First-principles data

Q: What does rVV10 give for monoclinic HfSnPt2Se8 (P2/m, monoclinic) (remark: doubtful: differences from other cells or methods may come from unequal k-meshes, smearings or other settings)?
A: The softest optical mode frequency at q = 0 (negative if unstable) is -61.07 cm⁻¹.

Q: What does DFT-HSE06 give for InGaN2 (I-42d)?
A: The calculated band gap is 1.5 eV.
When In0.5Ga0.5N (alloy, wurtzite, P63mc) is measured, the band gap is 1.75 eV (film, 295 K, optical absorption).

Task: estimate the DFT-HSE06 result for rhombohedral Na3PdRh3O8 (R-3m, rhombohedral).
Answer: calculated direct band gap 2.14 eV and calculated band gap with SOC 2.14 eV

Q: What does DFT-r2SCAN give for orthorhombic HoWC2 (Pnma, orthorhombic)?
A: The lowest Drude plasma frequency in any crystal direction is 2.54 eV, the ωp (maximum over directions) is 3.86 eV, the ħω_p,a is 2.54 eV, the plasma frequency for light polarized along b is 3.86 eV, the plasma frequency for light polarized along c is 3.35 eV and the rms group velocity of electrons at the Fermi energy is 4.44 10⁵ m/s.